formula, space group, case, method, B0 [GPa], experimental value
cubic ZnNi₄Zr, F-43m, -, DFT-r2SCAN, 188, -
tetragonal CoRuSi₂, P4/mmm, -, DFT-PBEsol, 255, -
Gd2O2Se, I4/mmm, -, DFT-r2SCAN, 87, -
tetragonal Ru₂Na₅P₂, I4/mmm, -, DFT-r2SCAN, 24, -
tetragonal Ru₄EuCaP₄, P4/mmm, -, DFT-r2SCAN, 95, -
wurtzite zinc sulfide, P6₃mc, -, DFT-PBEsol, 79, bulk modulus = 76.4 GPa (single crystal)
rhombohedral EuSiF₆, R-3, -, DFT-r2SCAN, 17, -
NiAs-type scandium monotelluride, -, -, DFT-PBEsol, 70, -
rhombohedral MoNbTiC₂, R3m, -, PET-OMat-S (machine-learned potential), 225, -
AlBAs2, R3m, -1.5% biaxial strain in the (0001) plane, DFT-PBEsol, 99, -
trigonal VMoC, P3m1, -, DFT-PBEsol, 261, -
hexagonal ZrSb, P6₃/mmc, -, DFT-r2SCAN, 94, -
zinc-blende boron phosphide, -, +1.2% uniaxial strain along [111], DFT-PBEsol, 163, "unstrained BP (F-43m): bulk modulus = 175 GPa (polycrystal, 298 K)"
B2 AgMg, Pm-3m, -, DFT-PBEsol, 73, "bulk modulus = 66.2 GPa (single crystal, 250 K, adiabatic)"
tetragonal Mo₂W, I4/mmm, -, PET-OMAD-S (machine-learned potential), 272, -
rock-salt CsH, Fm-3m, -, DFT-PBEsol, 10, "bulk modulus = 8 GPa (powder, high-pressure X-ray diffraction)"
tetragonal ZnNaAs, P4/nmm, -, DFT-PBEsol, 43, -
tetragonal Na₂HF, P4/mmm, -, PET-OMAD-S (machine-learned potential), 30, -
cubic Al₂RuNi, Fm-3m, -, DFT-PBE, 181, -
SnGeO4, I41/a, -, PET-OMAD-S (machine-learned potential), 188, -
RbSc(CO3)2, R-3, -, DFT-r2SCAN, 47, -
Sc2SnF8, Immm, -, r2SCAN+rVV10, 50, -
c-boron nitride, -, -, DFT-PBE, 372, "bulk modulus = 400 GPa (zinc blende, 300 K)"
diamond-cubic Ge, Fd-3m, +0.75% biaxial strain in the (001) plane, DFT-PBEsol, 65, "unstrained Ge (diamond cubic, Fd-3m): bulk modulus = 77 GPa"
rock-salt sodium bromide, Fm-3m, -, DFT-PBE, 19, bulk modulus = 20 GPa (298 K)
rock-salt scandium bismuthide, -, -, DFT-PBEsol, 65, -
orthorhombic OsEuB₄, Cmmm, -, DFT-r2SCAN, 217, -
Al, Fm-3m, at 5 GPa, DFT-PBE, 101, Al (Fm-3m) at ambient pressure: bulk modulus = 70 GPa (typical value)
omega-phase hafnium, -, -, AM05, 115, Hf (P63/mmc): bulk modulus = 109 GPa
gamma-titanium aluminide, P4/mmm, -, DFT-PBEsol, 120, "TiAl (γ, P4/mmm): bulk modulus = 110 GPa (298 K)"
fluorite-type barium fluoride, -, -, DFT-PBEsol, 63, "bulk modulus = 58.4 GPa (298 K, adiabatic, from single-crystal elastic constants, ultrasonic)"
cubic Zn₃Na, Pm-3m, -, PET-OMAD-S (machine-learned potential), 33, -